{"compound": "Ca3Mg4Ir3", "space_group": "Im-3m, no. 229", "method": "a learned potential, quasi-harmonic to first order, at constant pressure, on a structure that the potential relaxed and DFT didn't", "heat capacity at constant pressure at 300 K by a learned potential [J/(mol K)]": 237}
{"compound": "La5Ni2Ru3", "space_group": "I213, no. 199", "method": "a learned potential, quasi-harmonic to first order, at constant pressure, on a structure that the potential relaxed and DFT didn't", "heat capacity at constant pressure at 300 K by a learned potential [J/(mol K)]": 247}
{"compound": "CuCrO2", "space_group": "R-3m", "method": "a learned potential, quasi-harmonic to first order, at constant pressure, on a structure that the potential relaxed and DFT didn't", "heat capacity at constant pressure at 300 K by a learned potential [J/(mol K)]": 74.4, "lab value": "heat capacity = 76.52 J/(mol K) (powder, 298.15 K, DSC and drop calorimetry)"}
{"compound": "BaZr(BO3)2", "space_group": "R-3, no. 148", "method": "PET-OMAD, quasi-harmonic to first order, at constant pressure (on a structure that the potential relaxed and DFT didn't)", "heat capacity at constant pressure at 300 K by a learned potential [J/(mol K)]": 170}
{"compound": "NiCoMn2O6", "space_group": "R3, no. 146", "method": "PET-OMat, quasi-harmonic to first order, at constant pressure (on a structure that the potential relaxed and DFT didn't)", "heat capacity at constant pressure at 300 K by a learned potential [J/(mol K)]": 191}
{"compound": "CaPdAs", "space_group": "P-62m, no. 189", "method": "PET-OMAD, quasi-harmonic to first order, at constant pressure (on a structure that the potential relaxed and DFT didn't)", "heat capacity at constant pressure at 300 K by a learned potential [J/(mol K)]": 73.5}
{"compound": "Na2Sr2PbO5", "space_group": "C2, no. 5", "method": "a learned potential, quasi-harmonic to first order, at constant pressure, on a structure that the potential relaxed and DFT didn't", "heat capacity at constant pressure at 300 K by a learned potential [J/(mol K)]": 218}
{"compound": "K2Sr2PbO5", "space_group": "P-1, no. 2", "method": "a learned potential, quasi-harmonic to first order, at constant pressure, on a structure that the potential relaxed and DFT didn't", "heat capacity at constant pressure at 300 K by a learned potential [J/(mol K)]": 223}
{"compound": "Cu3ZnP2", "space_group": "Pn-3m, no. 224", "method": "a learned potential, quasi-harmonic to first order, at constant pressure, on a structure that the potential relaxed and DFT didn't", "heat capacity at constant pressure at 300 K by a learned potential [J/(mol K)]": 143.4}
{"compound": "Ag3CoCl8", "space_group": "R-3, no. 148", "method": "PET-OMat, quasi-harmonic to first order, at constant pressure (on a structure that the potential relaxed and DFT didn't)", "heat capacity at constant pressure at 300 K by a learned potential [J/(mol K)]": 283}
{"compound": "Tb2RhSi3", "space_group": "Fmmm, no. 69", "method": "a learned potential, quasi-harmonic to first order, at constant pressure, on a structure that the potential relaxed and DFT didn't", "heat capacity at constant pressure at 300 K by a learned potential [J/(mol K)]": 136.2}
{"compound": "MgNb2S4", "space_group": "Pm, no. 6", "method": "PET-OMAD, quasi-harmonic to first order, at constant pressure (on a structure that the potential relaxed and DFT didn't)", "heat capacity at constant pressure at 300 K by a learned potential [J/(mol K)]": 154.0}
{"compound": "La3Pd3Sb4", "space_group": "I-43d, no. 220", "method": "a learned potential, quasi-harmonic to first order, at constant pressure, on a structure that the potential relaxed and DFT didn't", "heat capacity at constant pressure at 300 K by a learned potential [J/(mol K)]": 249}
{"compound": "Li2NiO2", "space_group": "P-3m1", "method": "a learned potential, quasi-harmonic to first order, at constant pressure, on a structure that the potential relaxed and DFT didn't", "heat capacity at constant pressure at 300 K by a learned potential [J/(mol K)]": 92.0}
{"compound": "Mg2Ir4CuSiB2", "space_group": "P4/mbm, no. 127", "method": "a learned potential, quasi-harmonic to first order, at constant pressure, on a structure that the potential relaxed and DFT didn't", "heat capacity at constant pressure at 300 K by a learned potential [J/(mol K)]": 219}
{"compound": "ZrAuAl", "space_group": "F-43m, no. 216", "method": "PET-OMAD, quasi-harmonic to first order, at constant pressure (on a structure that the potential relaxed and DFT didn't)", "heat capacity at constant pressure at 300 K by a learned potential [J/(mol K)]": 70.2}
{"compound": "Ba2Pd3Ge5", "space_group": "Ibam", "method": "a learned potential, quasi-harmonic to first order, at constant pressure, on a structure that the potential relaxed and DFT didn't", "heat capacity at constant pressure at 300 K by a learned potential [J/(mol K)]": 247}
{"compound": "LaPdSn", "space_group": "Imm2, no. 44", "method": "a learned potential, quasi-harmonic to first order, at constant pressure, on a structure that the potential relaxed and DFT didn't", "heat capacity at constant pressure at 300 K by a learned potential [J/(mol K)]": 74.1}
{"compound": "SrCu5P3", "space_group": "Cmcm", "method": "a learned potential, quasi-harmonic to first order, at constant pressure, on a structure that the potential relaxed and DFT didn't", "heat capacity at constant pressure at 300 K by a learned potential [J/(mol K)]": 215.1}
{"compound": "NiCo2TeO6", "space_group": "R-3", "method": "PET-OMat, quasi-harmonic to first order, at constant pressure, on a structure that the potential relaxed and DFT didn't", "heat capacity at constant pressure at 300 K by a learned potential [J/(mol K)]": 198}
{"compound": "CeLuCo4", "space_group": "F-43m", "method": "a learned potential, quasi-harmonic to first order, at constant pressure, on a structure that the potential relaxed and DFT didn't", "heat capacity at constant pressure at 300 K by a learned potential [J/(mol K)]": 146.4}
{"compound": "Zr3Nb2NiBi3", "space_group": "P63/mcm, no. 193", "method": "a learned potential, quasi-harmonic to first order, at constant pressure, on a structure that the potential relaxed and DFT didn't", "heat capacity at constant pressure at 300 K by a learned potential [J/(mol K)]": 219.6}
{"compound": "LaB6", "space_group": "Pm-3m, no. 221", "method": "PET-OMat, quasi-harmonic to first order, at constant pressure (on a structure that the potential relaxed and DFT didn't)", "heat capacity at constant pressure at 300 K by a learned potential [J/(mol K)]": 98.7, "lab value": "heat capacity = 96.9 J/(mol K) (298.15 K)"}
{"compound": "SbO(PO4)", "space_group": "C2/c, no. 15", "method": "PET-OMAD, quasi-harmonic to first order, at constant pressure (on a structure that the potential relaxed and DFT didn't)", "heat capacity at constant pressure at 300 K by a learned potential [J/(mol K)]": 116.9}